DFT results

[r²SCAN+rVV10] zinc-blende BiIn: energy above hull = 0.0 meV/atom, cohesive energy = 2.64 eV/atom, states at Fermi level = 0.02 per eV per atom, unenhanced Sommerfeld coefficient = 0.10 mJ/(mol K²), density = 7.11 g/cm³, formation energy with spin-orbit coupling = -0.033 eV/atom
[DFT (r2SCAN)] In₂S₃ [R3̄, rhombohedral]: vibrational entropy (50 K) = 19.5 J/(mol K), vibrational entropy (100 K) = 56.0 J/(mol K), vibrational entropy (200 K) = 119.0 J/(mol K), vibrational entropy (298 K) = 163.5 J/(mol K), vibrational entropy (600 K) = 247.0 J/(mol K), vibrational entropy (1000 K) = 310.0 J/(mol K); vs expt.: In2S3 (tetragonal, I41/amd): standard entropy = 159.6 J/(mol K) (powder, 298.15 K, integration of measured heat capacity)
[PBEsol+DMFT] Fe₂Sc₃Mg [P4/mmm, tetragonal]: electronic heat capacity coefficient γ = 22.236 mJ/(mol K²)
[DFT (r2SCAN)] TiTaAlN [P-6m2]: energy above hull = 99 meV/atom, cohesive energy = 6.29 eV/atom, states at Fermi level = 0.39 per eV per atom, unenhanced Sommerfeld coefficient = 3.68 mJ/(mol K²), density = 8.35 g/cm³, formation energy with spin-orbit coupling = -1.038 eV/atom
[r²SCAN+rVV10] Nb3WTe6Se2 [Imm2]: energy above hull = 51 meV/atom, cohesive energy = 4.61 eV/atom, states at Fermi level = 0.37 per eV per atom, unenhanced Sommerfeld coefficient = 10.4 mJ/(mol K²), density = 7.57 g/cm³, formation energy with spin-orbit coupling = -0.506 eV/atom
[DFT (r2SCAN)] MgAg8Ga2 [C2/m]: energy above hull = 12 meV/atom, cohesive energy = 2.80 eV/atom, states at Fermi level = 0.24 per eV per atom, unenhanced Sommerfeld coefficient = 6.4 mJ/(mol K²), density = 9.08 g/cm³
[DFT (r2SCAN)] Ru₃Nb₂Ca [P4/mmm, tetragonal]: energy above hull = 9 meV/atom, cohesive energy = 5.88 eV/atom, states at Fermi level = 0.32 per eV per atom, unenhanced Sommerfeld coefficient = 4.56 mJ/(mol K²), density = 8.49 g/cm³
[DFT (r2SCAN)] crystalline AuPb₃: volume change on forming from the elements = -0.934 %, heat of formation = -24.24 kJ/mol, energy above competing phases = -0.60 kJ/mol
[DFT (r2SCAN)] kappa-NiMo₄Hf₉: energy above hull = 0.0 meV/atom, cohesive energy = 6.21 eV/atom, states at Fermi level = 0.86 per eV per atom, unenhanced Sommerfeld coefficient = 28.4 mJ/(mol K²), density = 12.43 g/cm³, formation energy with spin-orbit coupling = -0.187 eV/atom
[r²SCAN, harmonic, at constant volume] Al₄Mo₃Ti₉ [Pm3̄m, cubic]: harmonic heat capacity at 298 K by r2SCAN = 360 J/(mol K)
[r²SCAN+rVV10] ZnBaCl₄ [Pnna, orthorhombic]: vibrational entropy (50 K) = 40.2 J/(mol K), vibrational entropy (100 K) = 97.8 J/(mol K), vibrational entropy (200 K) = 181.8 J/(mol K), vibrational entropy (298 K) = 236.4 J/(mol K), vibrational entropy (600 K) = 338.4 J/(mol K), vibrational entropy (1000 K) = 414.0 J/(mol K)
[DFT (r2SCAN)] La3MnPd12 [P4/mmm]: energy above hull = 24 meV/atom, cohesive energy = 4.70 eV/atom, states at Fermi level = 0.43 per eV per atom, unenhanced Sommerfeld coefficient = 16.2 mJ/(mol K²), density = 10.28 g/cm³
[a learned potential, harmonic, at constant volume, without any electrons' part, on a structure that the potential relaxed and DFT didn't] CdI2-type SiS₂: harmonic heat capacity at 298 K by a learned potential = 61.2 J/(mol K); vs expt.: SiS2 (Ibam): heat capacity = 77 J/(mol K)
[PET-OMAD-S (machine-learned potential)] HgSnS₂ [R3m, rhombohedral]: entropy at 298.15 K = 174.16 J/(mol K)
[r²SCAN+rVV10] SnInTe₃ [C2/m, monoclinic]: energy above hull = 74 meV/atom, cohesive energy = 2.98 eV/atom, states at Fermi level = 0.27 per eV per atom, unenhanced Sommerfeld coefficient = 3.20 mJ/(mol K²), density = 6.29 g/cm³, formation energy with spin-orbit coupling = -0.253 eV/atom
[DFT (r2SCAN)] Cu4TeSe2S [I-4]: energy above hull = 17 meV/atom, cohesive energy = 3.42 eV/atom, states at Fermi level = 0.70 per eV per atom, unenhanced Sommerfeld coefficient = 13.20 mJ/(mol K²), density = 5.81 g/cm³, formation energy with spin-orbit coupling = -0.186 eV/atom
[DFT (r2SCAN)] Pd2P [Pnma]: energy above hull = 66 meV/atom, cohesive energy = 4.30 eV/atom, states at Fermi level = 0.47 per eV per atom, unenhanced Sommerfeld coefficient = 3.30 mJ/(mol K²), density = 9.25 g/cm³
[r²SCAN, harmonic] Ti₇Zn₁₆GeO₃₂ [C2, monoclinic]: ratio of the lowest phonon gap's upper edge to its lower (1 if there is no gap) by r2SCAN = 1, zero-point energy by r2SCAN = 64.0 meV per atom, vibrational entropy at 298 K by r2SCAN = 1103 J/(mol K)
[PBEsol+DMFT] hexagonal C40 TiSi₂: electronic heat capacity coefficient γ = 3.159 mJ/(mol K²); vs expt.: TiSi2 (face-centred orthorhombic, Fddd): Sommerfeld coefficient = 3.36 mJ/(mol K²) (single crystal, low-temperature heat capacity)
[r²SCAN+rVV10] Ba2Ag2NpS5 [C2/m]: vibrational entropy (50 K) = 59 J/(mol K), vibrational entropy (100 K) = 148 J/(mol K), vibrational entropy (200 K) = 284 J/(mol K), vibrational entropy (298 K) = 376 J/(mol K), vibrational entropy (600 K) = 545 J/(mol K), vibrational entropy (1000 K) = 671 J/(mol K)
[DFT (r2SCAN)] Zr3Co7Ni2 [R-3m]: energy above hull = 37 meV/atom, cohesive energy = 5.18 eV/atom, states at Fermi level = 0.55 per eV per atom, unenhanced Sommerfeld coefficient = 15.5 mJ/(mol K²), density = 8.34 g/cm³
[DFT (r2SCAN)] RuGe [Pm3̄m, cubic]: mean linear thermal expansion coefficient at 300 K = 10.11 10⁻⁶/K, mean Grüneisen parameter at 300 K = 2.453, heat capacity at constant pressure at 300 K = 48.16 J/(mol K), entropy at 298.15 K = 61.54 J/(mol K)
[DFT (r2SCAN)] Zn₂AgMgY₄ [R3̄m, rhombohedral]: energy above hull = 16 meV/atom, cohesive energy = 3.29 eV/atom, states at Fermi level = 0.72 per eV per atom, unenhanced Sommerfeld coefficient = 13.68 mJ/(mol K²), density = 5.34 g/cm³
[PBEsol+DMFT] FeAs₄ [C2/m, monoclinic], (110) surface plane, film 10.5 angstroms in thickness: electronic heat capacity coefficient γ = 4.675 mJ/(mol K²)